Q: What does RPBE give for 2H-elemental silicon (+2.25% shear strain between [1-100] and [11-20])?
A: The minimum optical phonon frequency ω_min at the Γ point (imaginary modes negative) is 105.3 cm⁻¹.

Q: What does Boltzmann equation in PET-MAD, on a structure that the potential relaxed and DFT didn't give for BaHfS₃ (barium hafnium sulfide) (Pnma, No. 62) (temperature: 300)?
A: The ratio of coherences' conductivity κC to total lattice thermal conductivity at 300 K (Boltzmann equation, machine-learned force field) is 16 %, the fractional four-phonon scattering rate Γ4/Γ_tot of heat-carrying phonons at 300 K from the Boltzmann transport equation (BTE) using an ML interatomic potential is 9 % and the mean free path above which phonons carry half of the heat at 300 K (Boltzmann transport, machine-learned potential) is 8.1 nm.

Q: What does r2SCAN+rVV10 give for Y₂ScH₃Te₃ (P6₃/mmc, No. 194)?
A: The total magnetic moment per atom is 0.00 μB/atom.

Q: What does r2SCAN give for CsAuPb₄ intermetallic (I4/mcm, No. 140)?
A: The enthalpy of formation is -0.15 eV per atom.

Q: What does SevenNet-l3i5 (machine-learned potential) give for Na2CuO2 (Immm)?
A: The atomic volume is 13.4 Å3/atom.

Task: estimate the r2SCAN result for samarium platinum silicide (SmPt₂Si₂) (P4/nmm, No. 129) (remark: 4f moments left out).
Answer: total magnetic moment per atom 0.00 μB/atom

Task: estimate the PBE result for ordered Sc₀.₅In₀.₅N (P-4m2, No. 115) (-1.2% uniaxial strain along [001]).
Answer: calculated band-gap energy 1.26 eV

Q: What does r2SCAN give for D011 nickel trialuminide?
A: The enthalpy of formation is -0.41 eV per atom.
Experiment gives it a formation enthalpy of -150.7 kJ/mol (ε).

Task: estimate the r2SCAN result for Th₂Au₂Al intermetallic (P4/mbm, No. 127).
Answer: calculated band-gap energy 0.00 eV

Q: What does G0W0 from HSE06 give for beta-bismuth(III) fluoride?
A: The min. Eg^dir (G0W0, HSE06 start) is 8.31 eV and the minimum direct gap minus fundamental gap (G0W0 on HSE06) is 0.10 eV.

Q: What does Boltzmann equation in PET-MAD, on a structure that the potential relaxed and DFT didn't give for Ga2S3 (Imm2) (temperature: 300)?
A: The ratio of coherences' conductivity κC to total lattice thermal conductivity at 300 K (Boltzmann equation, machine-learned force field) is 0.0 %, the fractional four-phonon scattering rate Γ4/Γ_tot of heat-carrying phonons at 300 K from the Boltzmann transport equation (BTE) using an ML interatomic potential is 9 % and the mean free path above which phonons carry half of the heat at 300 K (Boltzmann transport, machine-learned potential) is 70.1 nm.

Q: What does optB88-vdW give for CaC₂ (calcium dicarbide) (I4/mmm, No. 139)?
A: The atomic volume is 15.7 Å3/atom.
Experiment gives CaC2 (P-1) a volume of 16.32 Å³/atom (diffraction).

Task: estimate the PBE result for rubidium thallium lutetium fluoride (RbTl₂LuF₆) (P2₁/c, No. 14).
Answer: total magnetic moment per atom 0.00 μB/atom

Task: estimate the r2SCAN result for nickel palladium silicide (NiPdSi₂) (P4/nmm, No. 129) (no spin).
Answer: ρ 7.17 g/cc, cohesive energy of the solid 4.92 eV per atom and N(EF) 0.28 per eV per atom

Task: estimate the PBEsol result for TiReTc (Cmcm) (wavelength: 633, thickness: 10).
Answer: smallest principal plasma frequency ħω_p 5.02 eV, ratio of the second-largest to the largest principal plasma energy 0.98, reflectance R at λ = 633 nm 58 %, −Re(ε)/Im(ε) at a wavelength of 633 nm 0.00, L* value 82 and CIELAB a* -1

Q: What does PBE give for V₅B₄S₄ (C2/m, No. 12)?
A: The total magnetic moment per atom is 0.00 μB/atom.

Task: estimate the the RPA on the volume (on PBEsol's orbitals) result for Li2(BF4)F (I41/amd).
Answer: V0 (RPA) 10.01 Å3/atom

Q: What does LDA give for Ga3BP4 (P-43m) (remark: doubtful: it includes the strain energy of another functional's geometry)?
A: The alloy formation enthalpy from the F-43m parent compounds BP and GaP is 132.0 meV atom⁻¹.

Task: estimate the r2SCAN+rVV10 result for AgCoP2Se6 (P-31c).
Answer: enthalpy of formation -0.18 eV per atom

Task: estimate the GW (G0W0 from PBE) result for half-Heusler HfNiSi (at 2 GPa).
Answer: calculated direct gap Eg,dir 1.922 eV

Task: estimate the PBE result for scandium nickel tin telluride (Sc₂Ni₂SnTe) (P-4m2, No. 115).
Answer: ρ 6.49 g/cc, decomposition energy ΔEd (compound minus competing phases) 44 meV atom⁻¹, cohesive energy of the solid 4.65 eV per atom and N(EF) 0.22 per eV per atom

Task: estimate the r2SCAN+rVV10 result for platinum tin sulfide (PtSnS) (P2₁3, No. 198).
Answer: heaviest directional mass among electrons and holes 1.62 m0

Task: estimate the HSE06 result for RbBF₄ (rubidium fluoroborate) (I4₁/amd, No. 141).
Answer: calculated band-gap energy 10.23 eV

Q: What does r2SCAN give for thallium tantalum selenide (TlTaSe₂) (P-6m2, No. 187)?
A: The calculated band-gap energy is 0.00 eV.